First-principles data

When a vacancy on the Zn sublattice in Cd4ZnTe5 [R3m] is calculated with r2SCAN+rVV10 with HSE06 band edges, the transition level above valence band (+2/0) is 0.02 eV, the transition level below conduction band (+2/0) is 1.55 eV, the transition level above valence band (-1/-2) is 0.66 eV and the transition level below conduction band (-1/-2) is 0.92 eV. We ran r2SCAN on Ca2Ir3PdAs4 [P-4m2] and found that its field gradient Vzz (Ca) is -0.42 ×10²¹ V/m², its field gradient's asymmetry (Ca) is 0.12, its quadrupole coupling size (Ca) is 0.417 MHz and its highest NQR line (Ca) is 0.089 MHz. When Eu3Os2O10 [C2/m] is calculated with HSE06, the theoretical least direct gap is 0.59 eV. When MnIn3O6 [R-3] is calculated with HSE06, the electronic permittivity is 4.73, the refractive index is 2.18, the birefringence is 0.006, the reflectance below the gap is 0.137 and the electronic polarisability is 16.5 Å³ per formula unit. We ran r2SCAN on FeGa3N4 [P3m1] and found that its net moment is 0.00 μB/atom. We ran r2SCAN on WMo9 [P4/mmm] and found that its nearest neighbours (Mo–Mo) is 2.73 Å and its nearest neighbours (W–Mo) is 2.73 Å. When Rb3TlNp2S6 [C2/m] is calculated with r2SCAN+rVV10, the energy above hull is 21 meV/atom, the cohesive energy is 4.34 eV/atom, the density is 5.38 g/cm³ and the formation energy with spin-orbit coupling is -1.557 eV/atom. We ran r2SCAN0 on Ba2GdSbO6 [Fm-3m] and found that its theoretical band gap is 6.84 eV. As measured, Ba2GdSbO6 (Fm-3m) has a band gap of 4.46 eV (UV-Vis reflectance).